Task: estimate the r2SCAN+SOC result for the lithium rhodium oxide Li5RhO4 in P2/m.
Answer: E_g (r2SCAN+SOC) 1.84 eV

Task: estimate the r2SCAN+SOC result for the sodium strontium niobium oxide NaSr3NbO6 in R-3c.
Answer: E_g (r2SCAN+SOC) 3.88 eV

Q: What does r2SCAN+SOC give for KTeO2F in P21/c?
A: The E_g (r2SCAN+SOC) is 4.12 eV.

Task: estimate the r2SCAN+SOC result for AlAsO4 in P21.
Answer: E_g (r2SCAN+SOC) 5.04 eV

Task: estimate the r2SCAN+SOC result for KSrY(BO3)2 in P21/m.
Answer: E_g (r2SCAN+SOC) 4.65 eV

Task: estimate the r2SCAN+SOC result for Ca6Si6O17(OH)2 in P-1.
Answer: E_g (r2SCAN+SOC) 5.12 eV

Task: estimate the r2SCAN+SOC result for LiSrLaTeO6 in F-43m.
Answer: E_g (r2SCAN+SOC) 4.19 eV

Task: estimate the r2SCAN+SOC result for the lutetium gallium fluoride LuGaF6 in Fm-3m.
Answer: E_g (r2SCAN+SOC) 6.10 eV

Q: What does r2SCAN+SOC give for C11H4F3NS in P-1?
A: The E_g (r2SCAN+SOC) is 3.50 eV.

Task: estimate the r2SCAN+SOC result for the rhenium gallium germanide ReGaGe in I4mm.
Answer: E_g (r2SCAN+SOC) 0.00 eV

Q: What does r2SCAN+SOC give for the rubidium barium tin oxide Rb2BaSnO4 in I-4?
A: The E_g (r2SCAN+SOC) is 2.94 eV.

Q: What does r2SCAN+SOC give for ordered In0.5Ga0.25Al0.25S in I-4?
A: The E_g (r2SCAN+SOC) is 1.59 eV.

Q: What does r2SCAN+SOC give for Cs2B2S3O13 in P21/c?
A: The E_g (r2SCAN+SOC) is 6.82 eV.

Q: What does r2SCAN+SOC give for LiCdPO4 in Pna21?
A: The E_g (r2SCAN+SOC) is 4.07 eV.

Q: What does r2SCAN+SOC give for the indium tungsten oxide In2WO6 in P42/mnm?
A: The E_g (r2SCAN+SOC) is 2.03 eV.

Q: What does r2SCAN+SOC give for CePH in P63/mmc?
A: The E_g (r2SCAN+SOC) is 0.64 eV.

Task: estimate the r2SCAN+SOC result for C7H8N2O in P21.
Answer: E_g (r2SCAN+SOC) 3.89 eV

Task: estimate the r2SCAN+SOC result for ordered Mg0.5Cd0.5S in I41/amd.
Answer: E_g (r2SCAN+SOC) 1.38 eV

Q: What does r2SCAN+SOC give for Cu2SiS3 in Imm2?
A: The E_g (r2SCAN+SOC) is 0.41 eV.
As measured, Cu2SiS3 (Cc) has a band gap of 2.56 eV (powder).

Task: estimate the r2SCAN+SOC result for the barium rhenium hydride Ba2ReH7 in Fmm2.
Answer: E_g (r2SCAN+SOC) 1.60 eV

Task: estimate the r2SCAN+SOC result for C24H26Cl14N4Si in C2/m.
Answer: E_g (r2SCAN+SOC) 2.92 eV

Task: estimate the r2SCAN+SOC result for Ag3SbF8 in C222.
Answer: E_g (r2SCAN+SOC) 1.58 eV

Task: estimate the r2SCAN+SOC result for Cs2HF in R-3m.
Answer: E_g (r2SCAN+SOC) 3.76 eV

Task: estimate the r2SCAN+SOC result for NaI·H2O in Pmma.
Answer: E_g (r2SCAN+SOC) 4.15 eV